DFT results

Task: estimate the HSE06+D3 result for Ba2GaSe4 (P21/c).
Answer: theoretical minimum direct band gap 1.90 eV
When Ba2GaSe4 (P21/c) is measured, the band gap is 1.63 eV (UV/vis/NIR diffuse reflectance).

Task: estimate the r²SCAN result for Al₂SnO₄F₂ (Pnma).
Answer: main component Vzz of the EFG tensor at F 10.9 ×10²¹ V/m² and F quadrupolar asymmetry parameter ηQ 0.11

Q: What does r²SCAN with HSE06 band edges give for the point defect O_S in skutterudite Ge₃Ir₂S₃ (18f (0.03, 0.19, 0.83))?
A: The ZPL for capture of a valence-band hole (initial charge state -1) is 1.25 eV, the reorganization energy for hole capture by the q = -1 defect is 0.38 eV, the average phonon energy for hole capture in charge state -1 is 24 meV, the lower bound on the HR factor for hole capture at charge -1 is 15.9, the classical hole capture barrier from the configuration coordinate diagram (initial charge -1) is 0.50 eV and the photoluminescence peak energy for radiative recombination of a valence-band hole with the defect in charge state -1 is 0.87 eV.

Task: estimate the r²SCAN result for melt-quenched amorphous W–Ti–Si (70 at.% W, 11 at.% Ti and 19 at.% Si) (remark: a learned potential made the glass; some cells are partly ordered).
Answer: material density 14.8 g cm⁻³

Task: estimate the r²SCAN result for Y₆Ir₅Au (Cmmm).
Answer: total spin magnetization with SOC 0.90 μB per formula unit

Task: estimate the r²SCAN result for a random alloy of ZrC0.733N0.267 (Fm-3m).
Answer: average nearest-neighbor distance d(Zr–C) 2.34 Å and average nearest-neighbor distance d(Zr–N) 2.35 Å

Q: What does r²SCAN+U give for GaTiO₃ (C2/m)?
A: The atomic volume is 14.1 A^3/atom.

Q: What does r²SCAN+rVV10 give for IrSiS (P2₁/c)?
A: The E_form is -0.65 eV per atom.